The first ionisation energy of the helium (He) atom is 24.59 eV. What is the first ionisation energy of osmium (Os)? It is 8.44 eV. In the gas phase, antimony (Sb) has a first ionisation energy of 8.61 eV as a free atom. Astatine (At) has a first ionisation energy of 9.32 eV.